Calculated properties

We ran r2SCAN on Cu2NiSnS4 (CNTS) (space group No. 1) and found that its average volume per atom is 19 Å³ per atom. In experiments on Mo3Fe2O8 (P63mc), the volume is 11.20 Å³/atom (diffraction). When kamiokite (Mo3Fe2O8) is calculated with revPBE+D3 (remark: D3 may have made this false), the average volume per atom is 11 Å³ per atom. When Mo2RuNi (space group Pmm2) is calculated with PET-OMat-S (machine-learned potential), the minimum optical phonon frequency ω_min at the Γ point (imaginary modes negative) is 71.92 1/cm. When GaCu2GdSr2O7 (space group No. 46) is calculated with r²SCAN and HSE06, the maximum longitudinal piezoelectric stress coefficient is 0.64 C m⁻², the maximum longitudinal piezoelectric strain coefficient is 3.3 pC/N, the maximum piezoelectric strain constant in shear is 5.5 pC/N, the magnitude of the hydrostatic piezoelectric coefficient d_h is 0.4 pC/N, the longitudinal piezoelectric g constant maximised over direction is 22.5 mV m/N and the (k_t²)_max is 1.1 %. We ran RPBE on Al3Zr2(100) surface (space group No. 43) (slab: large) and found that its energy of adsorption of OH (GGA-RPBE) is -1.366 eV. When Sm3CeK4S8 (space group No. 166) is calculated with r²SCAN+rVV10, the ΔE_hull is 1 meV atom⁻¹, the D_calc is 3.87 g/cc and the total magnetization excluding the 4f moments of samarium is 1 μB per formula unit. We ran r²SCAN+rVV10 on PtTiF6 (space group C2/m) and found that its average Bader charge of Pt is 1.25 e, its average Bader charge of Ti is 2.52 e and its average Bader charge of F is -0.63 e. We ran r2SCAN on SnSc5 (space group No. 65) and found that its modulus of rigidity is 39.5 GPa, its Young modulus is 98.4 GPa, its transverse contraction ratio is 0.25, its D_calc is 4.01 g/cc, its inverse volume compressibility is 64.7 GPa and its A^U is 0.84. We ran r2SCAN on Y8CAs3Se4 (space group No. 166) and found that its L* is 59, its a* is -8, its b* value is -2 and its CIE 1976 a,b chroma is 9. When Al3InP4(102) surface (space group No. 121) is calculated with r2SCAN, the γ_surf is 0.9 J m-2. When Pt4Mg5Ge (space group No. 123) is calculated with r2SCAN, the NN Mg–Pt separation is 2.70 angstrom and the NN Mg–Ge separation is 2.86 angstrom. When CrCu2S4 (space group No. 121) is calculated with r²SCAN+rVV10, the average volume per atom is 19 Å³ per atom.